Q: What does PBEsol+DMFT at 600 K with no U on the anions and a fixed double counting, paramagnetic give for Ti2CuSb3 (P-4m2) (double counting: fixed, bands: pbesol, kelvin: 600)?
A: The energy gap from paramagnetic DMFT is 0.0 eV, the DMFT quasiparticle mass enhancement m*/m_b is 1.23, the electronic specific heat coefficient γ per formula unit from dynamical mean-field theory is 15.9 mJ/(mol K²), the largest long-time local moment (z component, paramagnetic DMFT) is 0.26 μB and the largest equal-time local moment ⟨m_z²⟩^(1/2) from dynamical mean-field theory (DMFT) is 1.68 μB.

Q: What does r²SCAN give for V3Ni7 (C2/m)?
A: The magnetization M is 0.3 μB per atom.

Q: What does r²SCAN+rVV10 and r²SCAN give for monoclinic InTeO3Br (P21/c, No. 14)?
A: The Fröhlich polaron coupling constant for holes is 5.55 and the average longitudinal optical (LO) phonon energy is 40 meV.

Q: What does HSE06 give for AgAl5Te8 (P-42m)?
A: The calculated E_gap is 1.6 eV.

Task: estimate the r²SCAN result for AgBiZrS4 (Imma).
Answer: ratio of bulk to shear moduli (K/G) 2.76, longitudinal sound velocity 4.23 km/s, transverse sound velocity 2.09 km/s, average sound velocity 2.35 km/s, Debye temperature θ_D 242 K and theoretical minimum κ_L 0.56 W m⁻¹ K⁻¹

Task: estimate the band alignment in G0W0 (on r²SCAN's bands) result for trigonal ordered CdSe0.5S0.5(10-10) surface (P3m1, No. 156).
Answer: IP (G0W0, most stable surface) 6.94 eV and surface G0W0 electron affinity 4.94 eV

Task: estimate the r²SCAN+rVV10 result for rhombohedral CuLaPCl (R-3m, No. 166).
Answer: mean net atomic charge of La from Bader analysis 1.74 e, mean net atomic charge of Cu from Bader analysis 0.24 e, mean net atomic charge of P from Bader analysis -1.23 e and mean net atomic charge of Cl from Bader analysis -0.76 e

Task: estimate the LDA result for tetragonal NiPt4Fe4Mn (P4mm, No. 99) (remark: not the ground state).
Answer: formation energy -0.1 eV per atom

Q: What does r²SCAN give for tetragonal Ag12Sr (I4/mmm, No. 139)?
A: The R(450 nm) is 80 %, the R(550 nm) is 86 %, the R(633 nm) is 88 % and the R(650 nm) is 89 %.

Q: What does HSE06 give for Bi2FeGaO6 (Cm)?
A: The largest unsigned sphere-projected magnetic moment among iron sites is 3.81 μB and the largest unsigned sphere-projected magnetic moment among oxygen sites is 0.22 μB.

Q: What does PET-MAD-S 1.6 (machine-learned potential) give for cubic Mg6Si2NF (Fm-3m, No. 225) (-1.6% biaxial strain in the (111) plane)?
A: The V/N is 15 Å³/atom.

Task: estimate the HSE06 with spin–orbit coupling result for triclinic Ge7Si25 (P1, No. 1).
Answer: thermoelectric power of the undoped crystal along its lowest-resistivity direction at 600 K 158 μV K⁻¹, thermoelectric power of the undoped crystal along its lowest-resistivity direction at 900 K 80 μV K⁻¹, thermoelectric power of the undoped crystal along its second-best conducting axis at 600 K -59 μV K⁻¹, thermoelectric power of the undoped crystal along its second-best conducting axis at 900 K 12 μV K⁻¹, undoped Seebeck coefficient along the third-best conducting direction at 600 K -190 μV K⁻¹ and undoped Seebeck coefficient along the third-best conducting direction at 900 K -98 μV K⁻¹

Task: estimate the r²SCAN+rVV10 result for orthorhombic NpRa2S4 (Pbam, No. 55).
Answer: abs(m_spin) on Np (SOC) 2.78 μB and total m_s (with SOC) 2.87 μB per formula unit

Task: estimate the r²SCAN shifted to the HSE06 gap result for orthorhombic GaMnMg2N4 (Pmn21, No. 31).
Answer: refractive index for 589 nm light polarised parallel to the a-axis 2.93, index of refraction along b at a wavelength of 589 nm 2.73 and refractive index at 589 nm for light polarized along c 3.01

Task: estimate the r²SCAN result for La2Pd4GaAl (P-3m1).
Answer: elastic tensor component C11 157 GPa, elastic tensor component C12 81.0 GPa, elastic tensor component C13 64.1 GPa, elastic tensor component C33 109 GPa, elastic tensor component C44 26.2 GPa and elastic tensor component C14 1.6 GPa

Q: What does r²SCAN give for CsCl-type RuTa(111) surface (terminated by Ta over Ru)?
A: The workfunction is 3.0 eV.

Task: estimate the r²SCAN result for B4 magnesium selenide (-1.5% biaxial strain in the (10-10) plane).
Answer: lowest zone-centre optic mode frequency (negative when imaginary) 58.57 cm^-1

Task: estimate the r²SCAN+rVV10 with HSE06 band edges result for Fm-3m Pt(110) on C2/m In2Ge2O7(110) (remark: this method failed a lab check: a barrier's change between two metals on one substrate).
Answer: n-SBH 0.59 eV and p-SBH 3.29 eV

Task: estimate the r²SCAN result for tetragonal Sn2Ru2CaB (P4/mmm, No. 123).
Answer: unscreened Drude plasma frequency ħω_p 3.30 eV, minimum principal-axis bare plasma energy ħω_p,min 3.10 eV, lowest plasmon energy ħω_pl 12.81 eV, opaque-surface solar absorptance α_sol 54 %, luminous transmittance T_lum for a 10 nm thin film 34 % and width of the hyperbolic region 0.00 eV

Task: estimate the LDA result for tetragonal AlPtPd2 (P4/mmm, No. 123).
Answer: density of states within about 0.2 eV of the Fermi energy 0.463 states/eV per atom, ⟨v_F⟩ 6.394 10⁵ m/s, polycrystalline shear modulus in the Voigt-Reuss-Hill approximation 70.80 GPa, isotropic Young's modulus in the Voigt–Reuss–Hill (VRH) scheme 192.4 GPa, c11 318.3 GPa and c12 153.8 GPa

Task: estimate the r²SCAN+U result for orthorhombic V2O3F (Amm2, No. 38).
Answer: electron effective mass m_n* (density of states) 8.1 m_e, effective DOS N_c (T = 300 K) 5.7e+20 cm^-3, energy separation to the next conduction band of the same spin 0.09 eV, energy offset to the CBM of the other spin channel 1.11 eV, effective mass of a hole (m*_h) 2.8 m_e and m_h* (DOS) 1.8 m_e

Q: What does r²SCAN give for orthorhombic ZnPt2Co (Cmmm, No. 65)?
A: The abs(m_spin) on Co (SOC) is 2.16 μB.

Q: What does GGA-PBEsol give for Al2B5N6P (R3m) (-1.5% biaxial strain in the (0001) plane)?
A: The lowest zone-centre optic mode frequency (negative when imaginary) is 103.8 cm^-1.

Q: What does a dielectric-dependent hybrid with spin–orbit coupling give for the AgNbO3/AgTaO3 interface on a (001) PrScO3 substrate?
A: The valence band discontinuity ΔE_v (positive if higher in the first layer) is 0.202 eV, the calculated energy gap of the first layer is 2.210 eV and the calculated energy gap of the second layer is 3.173 eV.

Q: What does PBE0 give for the (Mg(Hf)–F(O)) defect complex in baddeleyite-type hafnium(IV) oxide?
A: The pair binding energy ((F(O)–Mg(Hf))¹⁻ formed from F(O)¹⁺ + Mg(Hf)²⁻, energy cost of separating the pair) is 1.04 eV.

Task: estimate the r²SCAN+rVV10 result for orthorhombic UIBr2 (Cmcm, No. 63).
Answer: m(U) 2.80 μB

Q: What does r²SCAN give for tetragonal Al2Ni5Fe (I4/mmm, No. 139)?
A: The formation energy is -0.4 eV per atom.

Q: What does r²SCAN+rVV10 give for La4SnBiO (Cmcm)?
A: The Sn 5p orbital occupancy per atom is 3.0, the E_F-referenced center of mass of the occupied Sn 5p partial DOS is -1.54 eV, the Bi 6s orbital occupancy per atom is 1.6, the E_F-referenced center of mass of the occupied Bi 6s partial DOS is -10.86 eV, the Bi 6p orbital occupancy per atom is 3.7 and the E_F-referenced center of mass of the occupied Bi 6p partial DOS is -2.42 eV.

Q: What does r²SCAN give for tetragonal Sc4PSe3 (I4/mmm, No. 139)?
A: The width of the hyperbolic region is 0.05 eV and the average interband ε₂ between 800 and 2500 nm is 16.

Task: estimate the optPBE-vdW result for hexagonal AuPtCa2P2 (P-6m2, No. 187).
Answer: lowest zone-centre optic mode frequency (negative when imaginary) 53.94 cm^-1

Q: What does r²SCAN+U give for rhombohedral trinickel tellurate (Ni3TeO6) (R-3, No. 148)?
A: The energy above the ground-state hull is 39 meV atom⁻¹, the mass per unit volume is 6.09 g cm⁻³ and the formation enthalpy with spin-orbit coupling is -1.216 eV per atom.
Experiment gives Ni3TeO6 (R3) a formation enthalpy of -1265 kJ/mol (powder, 298 K, transpiration vapour pressure).

Q: What does HSE06 give for rhombohedral BiNa2KBr6 (R3, No. 146) (+1.6% biaxial strain in the (0001) plane)?
A: The lowest zone-centre optic mode frequency (negative when imaginary) is 42.87 cm^-1.